Computed values

compound	space group	system	functional	result	experiment
anatase (TiO2)	-	-	PBEsol	volume 11 Å³/atom	volume 11.37 Å³/atom (298 K, diffraction)
Ibam SiSe2(010) on I-42d CdSnAs2(100)	-	-	r2SCAN+rVV10	work of separation 0.24 J/m²; shortest distance across 3.17 Å; interface dipole -0.22 eV	-
CsEuS2	P63/mmc	-	PBEsol	net magnetic moment 1.5 μB/atom	-
Y6Si2PTe3	C2/m	+3% biaxial strain in the (001) plane, other dimensions held	PET-OMat-S (machine-learned potential)	energy relative to the unstrained cell 20.86 meV/atom; mean in-plane stress, positive in tension 3.879 GPa	-
SrCu9Sn4	I4/mcm	-	r2SCAN	electrons per atom (filled shells, Cu 3d) 9.8; band centre from the Fermi level (filled shells, Cu 3d) -3.31 eV; electrons per atom (filled shells, Sn 5s) 1.5; band centre from the Fermi level (filled shells, Sn 5s) -8.01 eV; electrons per atom (filled shells, Sn 5p) 3.4; band centre from the Fermi level (filled shells, Sn 5p) -3.59 eV	-
GeTeSe	P1	at 300 K	r2SCAN+rVV10	frequency below which heat is carried in 100 nm grains (50%) 47 cm-1; frequency below which heat is carried in 100 nm grains (90%) 87 cm-1	-
ZrVFe	Amm2	-	r2SCAN	volume 16 Å³/atom	-
Cs3Li2Br5	Imm2	-	r2SCAN+rVV10	mean Bader charge (Cs) 0.84 e; mean Bader charge (Li) 0.90 e; mean Bader charge (Br) -0.86 e	-